DFT results

tetragonal barium cobalt rhodium oxide Ba2CoRhO6 [I4/mmm] / r2SCAN+U / states at the Fermi level 0.27 per eV per atom
K4GeSe4 [P-43n] / r2SCAN, of the electrons alone, at long wavelengths / birefringence 0.000 / refractive index 1.916
Ba3Ta2MoO9 [P-3m1] / r2SCAN+U / magnetisation 0.11 T / spin polarisation at Fermi level -100 %
tetragonal rutile vanadium dioxide, +1.2% axial strain in the [110] direction / PBEsol / volume 10 Å³ per atom [expt.: unstrained VO2 (P42/mnm): volume 9.77 Å³/atom (diffraction)]
cubic zirconium titanium oxide Zr3TiO [Pm-3m] / r2SCAN / permittivity at 633 nm (ε1) -0.67 / permittivity at 633 nm (ε2) 30
rhombohedral potassium sodium vanadium iodide K2NaVI6 [R-3] / r2SCAN+U+rVV10 / energy of formation -1.2 eV per atom
tetragonal Y3PdCu2 intermetallic [P4/mmm] / r2SCAN / states at the Fermi level per eV per atom of its element (Y 4d) 0.83 / states at the Fermi level per eV per atom of its element (Pd 4d) 0.22 / states at the Fermi level per eV per atom of its element (Cu 3d) 0.12
tetragonal Zn5Cu4 intermetallic [I4/mmm], at 4 gigapascals / r2SCAN / lowest optical phonon at the zone centre (negative if imaginary) 98.93 cm⁻¹
tetragonal yttrium cobalt zinc carbide Y2CoZnC [P4/mmm] / r2SCAN / computed band gap 0.0 eV
orthorhombic strontium neodymium oxide Sr2NdO3 [Immm] / r2SCAN+rVV10 / density 6.20 g/cm³ / energy above competing phases 54 meV/atom / states at Fermi level 0.24 per eV per atom
SnP3 [R-3m] / PBEsol+SOC / plasma energy 3.5 eV / root mean square Fermi speed 0.60 ×10⁶ m/s / states of both spins at Fermi level 0.26 per eV per atom / electron phonon coupling lambda 0.44 / transport electron phonon coupling 0.40 / phonon energy below which half of the transport coupling lies 17 meV
Ac2CdCl8 [C2/m] / r2SCAN+rVV10 / hole mass (along b) 3.4 m_e / hole mass (at 19° from the normal to the ab plane) 4.7 m_e / hole mass (at 19° from a) 20 m_e
triclinic MgGaAlTe2Se2 [P1], valence-band holes / r2SCAN+SOC / Seebeck coefficient at 900 K (doping 1e+18 per cm³) 757 μV/K / Seebeck coefficient at 900 K (doping 1e+19 per cm³) 558 μV/K / Seebeck coefficient at 900 K (doping 1e+20 per cm³) 361 μV/K / Seebeck coefficient at 900 K (doping 1e+21 per cm³) 170 μV/K
tetragonal Y5AsS4 [I4/m] / linear response in PBEsol / electron-phonon coupling λ 0.47
BaLa2PtO5 [P4/mbm], N on O's site, site 8k at 0.36 0.86 0.25 / HSE06 / transition level above valence band (+1/0) 0.94 eV / transition level below conduction band (+1/0) 2.73 eV / transition level above valence band (0/-1) 1.34 eV / transition level below conduction band (0/-1) 2.33 eV
tetragonal barium nickel phosphide BaNi2P8 [I4/mmm] / r2SCAN / volume 19 Å³ per atom
orthorhombic barium molybdenum oxide BaMo6O10 [Pnma] / r2SCAN+U (remark: the magnetic order is undecided) / net moment 0.1 μB per atom
hexagonal Cu3Au3Ga intermetallic [P6_3/m] / r2SCAN / electrons per atom (filled shells, Cu 3d) 9.8 / band centre from the Fermi level (filled shells, Cu 3d) -2.86 eV / electrons per atom (filled shells, Au 5d) 9.7 / band centre from the Fermi level (filled shells, Au 5d) -4.91 eV / electrons per atom (filled shells, Ga 4s) 1.4 / band centre from the Fermi level (filled shells, Ga 4s) -7.10 eV
La2RhIn8 [Cmmm], Pb substituting for In (site 1 of 3), 1 in 24 / r2SCAN+SOC (remark: doubtful: it includes the strain energy of another functional's geometry) / substitution energy 0.0 eV
P-42_1m BaS3 (101) on a C2/c ZrMo2O8 (20-1) substrate / r2SCAN+rVV10 / work of separation 0.551 J/m² / shortest distance across 2.58 Å / interface dipole -0.852 eV
tetragonal radium strontium titanium oxide RaSrTi2O6 [I4mm] / r2SCAN+rVV10 / energy of formation -3.4 eV per atom
orthorhombic YSeS [Immm] / r2SCAN / computed least direct gap 1.06 eV
orthorhombic barium strontium aluminum oxide BaSrAl4O8 [Imm2] / HSE06 / computed band gap 6.1 eV
MgMnO3 ilmenite / r2SCAN / bulk modulus 184 GPa
trigonal strontium ruthenium oxide Sr4Ru2O9 [P321] / HSE06 / electronic permittivity 4.22 / refractive index 2.05 / birefringence 0.038 / reflectance below the gap 0.119 / electronic polarisability 27.0 Å³ per formula unit
tetragonal ScAu8Zn4 intermetallic [I4/mmm] / r2SCAN / reflectance (450 nm) 65 % / reflectance (550 nm) 67 % / reflectance (633 nm) 74 % / reflectance (650 nm) 75 %
AlSiS [R-3m] / r2SCAN+rVV10 / field gradient Vzz (S) -7.22 ×10²¹ V/m² / field gradient's asymmetry (S) 0.00 / quadrupole coupling size (S) 12.1 MHz / highest NQR line (S) 6.05 MHz
hexagonal Rb3Se2S [P-62m] / r2SCAN / net moment 0.0 μB per atom
monoclinic hafnium oxide [P2_1/c], Mn interstitial defect / r2SCAN with HSE06 band edges (remark: further charges may be stable) / emission width at 300 K (electron capture at charge +3) 0.66 eV
monoclinic PdPt2Sn4 intermetallic [Cm] / SG4 / density of states within about 0.4 eV of the Fermi level 0.343 states/eV per atom / energy of mixing from Pd3Sn4 and Pt3Sn4 in the C2/m structure -11.33 meV/atom
PdV4Se8 [F-43m] / HSE06 / computed gap of one spin 0.83 eV
triclinic CrSn6Ge6Te13(01-1) slab [P1] / PBEsol / surface energy 0.3 J/m²